| formula | symmetry | system | experimental value | theory | remark | result |
|---|---|---|---|---|---|---|
| PtMn | Pm-3m | - | - | r2SCAN | not the ground state; without LO-TO splitting | highest-frequency Γ mode without LO–TO splitting 204 cm^-1 |
| MgTi2 | Cmcm | - | - | r2SCAN | - | total magnetic moment per atom 0.0 μB/atom |
| gamma-Ge3N4 | Fd-3m | Nd on Ge's site, site 8a at 0.12 0.12 0.12 | - | HSE06 | 4f levels left out | E(-/3+) - E_VBM 0.85 eV; E_CBM - E(-/3+) 2.59 eV |
| CuZn3InS5 | P1 | - | - | r2SCAN | - | maximum directional lattice thermal conductivity at 300 K from the Boltzmann transport equation with r2SCAN 12.89 W/(m·K) |
| C4H6CdClN3O3S | P-1 | - | - | HSE06 | - | calculated minimum direct energy gap 6.30 eV; calculated band gap including spin-orbit coupling 6.27 eV |
| Nd2ScSi2 | P4/mbm | - | - | r2SCAN | - | unscreened Drude plasma frequency ħω_p 2.27 eV; minimum unscreened plasma energy over polarizations 2.14 eV; lowest plasmon excitation energy 14.22 eV; fraction of incident sunlight absorbed by an opaque specimen 51 %; light transmittance τ_v of a 10 nm layer 28 %; hyperbolic bandwidth 0.00 eV |
| Sr2PdZnGa2 | Ibam | - | - | r2SCAN | - | color coordinate L* 81; a* coordinate in CIELAB color space -3; b* value 6; C* (CIELAB color) 6 |
| CaScZr2N4 | Imma | - | - | r2SCAN | - | interband contribution to ε_2 at 0.5 eV 1.8; interband contribution to ε_2 at 0.75 eV 0.55; interband contribution to ε_2 at 1 eV 0.47; interband contribution to ε_2 at 1.25 eV 1.9; interband contribution to ε_2 at 1.5 eV 0.62; interband contribution to ε_2 at 2 eV 0.26 |
| Ba4WN4Cl2 | P2_1/m | - | - | r2SCAN+rVV10 | - | VB1–VB2 splitting 0.00 eV |
| demicheleite-(I) (BiSI) | Pnma | on the r2SCAN+rVV10 structure | band gap = 1.56 eV (experimental value quoted from Springer Materials) | QSGW | - | calculated E_gap 3.0 eV |
| (110)-oriented PdGa2 surface | Fm-3m | - | - | r2SCAN | - | γ_surf 1.1 J/m2 |
| Ba2InWO6 | I4/mmm | - | - | r2SCAN+U | - | in-plane (ab) hole effective mass 5.6 m₀; m_h* along c 6.1 m₀ |